* largely disordered BaY/a-HfO2 stack, with 7 O/nm² at the interface: r²SCAN with HSE06 band edges (remark: a learned potential made the glass; doubtful) hole barrier 4.62 eV
* PbSe0.889S0.111 (Fm-3m), random alloy: r²SCAN+rVV10 formation energy -0.67 eV per atom
* Nd2TeS2 (P-3m1): r²SCAN+rVV10 hole mass (in the ab plane) 0.66 m_e, hole mass (along c) 0.45 m_e
* AgBiP2Se6 (R-3): rVV10 lattice constant a 6.786 Å, lattice constant c 39.698 Å [measured: a = 6.644, c = 39.636 Å (powder X-ray diffraction)]
* PtNi3Hf4 (Pmm2): r2SCAN unscreened plasma energy of free electrons 3.62 eV, least unscreened plasma energy over polarisations 3.18 eV, lowest plasmon 15.05 eV, plasmonic quality −ε1/ε2 at 633 nm 0.08, sunlight absorbed by an opaque piece 41 %, daylight through a 10 nm film 25 %
* SnGaS2 (I4/mcm): r2SCAN states at the Fermi level 0.26 per eV per atom
* InCuBa2S4 (P21/c): r2SCAN density 4.68 g/cm³, energy above competing phases 46 meV/atom, cohesive energy 4.28 eV/atom
* In3SnO6 (R-3): r2SCAN interband ε2 (0.5 eV) 0.08, interband ε2 (0.75 eV) 0.04, interband ε2 (1 eV) 0.06, interband ε2 (1.25 eV) 0.10, interband ε2 (1.5 eV) 0.13, interband ε2 (2 eV) 0.11
* CrAgRb2S4 (Fddd): r²SCAN+rVV10 mean field temperature 26 K, Curie Weiss temperature 22 K
* ZnZr4Sc5 (P4/mmm): r2SCAN log moment slope with log volume 4.83, hydrostatic bulk modulus 72.0 GPa
* AuZr5Sb3 (P63/mcm): r2SCAN states at Fermi level with spin-orbit coupling 0.40 per eV per atom
* Hf6PtSb2 (P-62m): r2SCAN resistivity times mean free path along worst axis 92.9 ×10⁻¹⁶ Ω m²